DFT results

According to vdW-DF-cx, B2 CdTm has a V/N of 24 Å³ per atom. In experiments on it, the volume is 24.21 Å³/atom (diffraction).
According to DFT-r2SCAN, Pt₃IrB₂ [C2/m] (remark: metallic, and in good metals electrons carry most of the heat) has a K/G of 4.78, a longitudinal sound velocity vL of 4.38 km/s, a vt of 1.77 km/s, a mean acoustic wave velocity of 2.00 km/s, a T_Debye of 254 K and a lower limit of lattice thermal conductivity of 0.80 W/(m·K).
According to DFT (LDA), stibnite Sb2S3 [Pnma] (+1.5% shear strain between [001] and [010]) has a calculated bandgap of 1.2 eV. In the lab, unstrained Sb2S3 (orthorhombic, Pnma) shows a band gap of 1.7 eV (300 K).
At the DFT-r2SCAN level, Ta₂TiC₃ [Immm] shows a G-modulus of 230 GPa and a Young's modulus of 556 GPa.
At the DFT-r2SCAN level, Mn₃W₂Ge [P6₃/mmc] shows a max. atomic moment of 2.49 μB, a magnetization of 0.00 T, an unsigned degree of spin polarisation at EF of 0.00 % and an energy gain of the FM state over the most stable alternative spin configuration of -24.9 meV per magnetic atom.
At the DFT-r2SCAN level, SnAuCu₂ [Ama2] shows a calculated E_gap with SO coupling of 0.00 eV.
At the DFT-r2SCAN level, FeAl [Imma] shows a formation energy from the elements of -0.2 eV per atom. As measured, FeAl (Pm-3m) has a formation enthalpy of -51.04 kJ/mol (298 K).
At the PBEsol+U level, NiMg₂O₃ [Immm] shows a highest polar longitudinal optical phonon frequency of 657 1/cm.
At the PET-OMat-S+D3(BJ) (machine-learned potential) level, trirutile magnesium tantalate (+3% (001) biaxial strain) shows an elastic strain energy of 20.66 meV per atom and a mean biaxial stress (tension positive) of 9.185 GPa.
At the r2SCAN+rVV10 level, BiGaTe3 [P21/m] shows an average Bader charge of Bi of 0.80 e, an average Bader charge of Ga of 0.70 e and an average Bader charge of Te of -0.50 e.
At the DFT-r2SCAN level, Nb2Ga3Ge [C2/m] shows an interband imaginary permittivity ε″ at 0.5 eV of 45, an interband imaginary permittivity ε″ at 0.75 eV of 42, an interband imaginary permittivity ε″ at 1 eV of 44, an interband imaginary permittivity ε″ at 1.25 eV of 35, an interband imaginary permittivity ε″ at 1.5 eV of 30 and an interband imaginary permittivity ε″ at 2 eV of 25.
At the SevenNet-0 (machine-learned potential) level, Ba2V2Se2OF2 [I4/mmm] (-0.75% uniaxial strain along [100]) (remark: not the ground state) shows a V/N of 20 Å³ per atom.